Calculated properties

Compound & Symmetry & Case & experimental value & Theory & Remark & Result \\
\hline
NaInO2 & R-3m & - & band gap 3.9 eV (rhombohedral delafossite, powder, diffuse reflectance spectroscopy) & PBEsol & - & calculated direct band gap 2.097 eV \\
Ba3Mn9Sb2As6 & I-4m2 & transition: Curie & - & r2SCAN+rVV10 fit to orders & - & Weiss temperature θ from a fit to spin-configuration energies -1899 K \\
Th3P4-type Th$_3$As$_4$ & - & - & - & r2SCAN & - & V/N 25.2 A^3/atom \\
CdHgTe2 & Cm & - & - & MACE-MPA-0 (machine-learned potential) & - & V/N 36.9 A^3/atom \\
LiN3 & R-3m & - & - & PBEsol & - & conduction-band effective mass 1.62 m₀ \\
KMo$_2$S$_4$ & P$\bar{1}$ & - & - & r2SCAN & - & magnetic moment per atom 0.00 Bohr magnetons per atom \\
rock-salt titanium carbide & - & (001) plane strained biaxially by -1.2% & unstrained TiC (Fm-3m): volume 10.13 Å³/atom (diffraction) & r2SCAN & - & V/N 10.0 A^3/atom \\
NaNiGe & P4/nmm & (001) surface, NSP calculation & - & r2SCAN+rVV10 & - & γ$_{surf}$ 0.34 J/m2 \\
Tl$_2$OsBr$_6$ & I4/m & - & - & r2SCAN & - & highest magnetic moment on any atom 1.23 μ_B; magnetization 0.00 T; energy of the lowest non-ferromagnetic order relative to the ferromagnetic state -54 meV per magnetic atom \\
K3BiF6 & Fm-3m & - & - & r2SCAN & - & heat of formation -2.75 eV/atom \\
antifluorite lithium sulfide & - & - & volume 15.62 Å³/atom (diffraction) & PBEsol & - & V/N 15.1 A^3/atom \\
Li$_6$MgSi$_2$ & P3m1 & - & - & PBE & - & ρ 1.46 g/cc; signed distance to the hull of all other phases (positive above) 12 meV atom⁻¹; cohesive energy per atom 2.50 eV/atom; total DOS at the Fermi energy 0.11 per eV per atom \\
delafossite copper indium oxide & - & - & - & LDA & - & lowest Γ-point phonon frequency excluding acoustic modes (imaginary reported as negative) 121.1 cm-1 \\
Nb3Sb & Pm-3n & -1.2% uniaxial strain along [001] & unstrained Nb3Sb (A-15, Pm-3n): electron–phonon coupling constant 0.3 (average over Fermi surface, heat capacity); unstrained Nb3Sb (Pm-3n): resistivity 72 μΩ cm (single crystal, 300 K, four-probe ac), resistivity 70 μΩ cm (single crystal, 295 K, spot-welded leads) & PBEsol & - & 300 K lattice-scattering resistivity in the basal plane 63.79 micro-ohm cm; c-axis electron-phonon resistivity at 300 K 58.52 micro-ohm cm; λ 0.310; 300 K electron mean free path 6.168 nm \\
TaHfC$_2$ & P$\bar{3}$m1 & constrained to the TaNbC$_2$ lattice & - & PBEsol & - & ⟨d$_{NN}$⟩ 2.248 Å; average Hf-site bond length (6 nearest neighbors) 2.302 Å \\
mercuric iodide (HgI$_2$) & P4$_2$/mnm & - & HgI2 (tetragonal, P42/nmc): formation enthalpy -105.4 kJ/mol (298 K) & r2SCAN+D4 & - & heat of formation -0.31 eV/atom \\
NaOCN & R3m & - & - & HSE06 & without LO-TO splitting & highest optical phonon frequency at Γ 2299 cm-1 \\
LiCeCu$_2$P$_2$ & P$\bar{3}$m1 & - & - & r2SCAN & - & V/N 15.6 A^3/atom \\
LiMn$_4$O$_8$ & R$\bar{3}$m & - & - & PET-OMat-S (machine-learned potential) & - & lowest Γ-point phonon frequency excluding acoustic modes (imaginary reported as negative) -487.9 cm-1 \\
calcium cyanamide (CaCN$_2$) & R$\bar{3}$m & constrained to the CdCN$_2$ lattice & - & r2SCAN & - & hole effective mass m$_h$* harmonically averaged over directions 0.788 m₀ \\
Ce$_3$Si & Pm$\bar{3}$m & - & - & PBE & - & magnetic moment per atom 0.54 Bohr magnetons per atom \\
carbon (C) & Fd$\bar{3}$m & uniaxially strained by -0.8% along [001] & C (Fd-3m): smallest direct gap 7.06 eV (extrapolated to 0 K, by spectroscopic ellipsometry, on type IIa diamond, or 7.14 eV by another analysis of the spectra) & GW (G0W0@PBE) & - & calculated direct band gap 7.233 eV \\
CoCrSi$_2$ & P2$_1$ & - & - & PBE & - & V/N 11.6 A^3/atom \\
Ba$_3$CaTi$_4$O$_{12}$ & Cm & - & - & r2SCAN & - & ρ 5.45 g/cc; cohesive energy per atom 6.45 eV/atom \\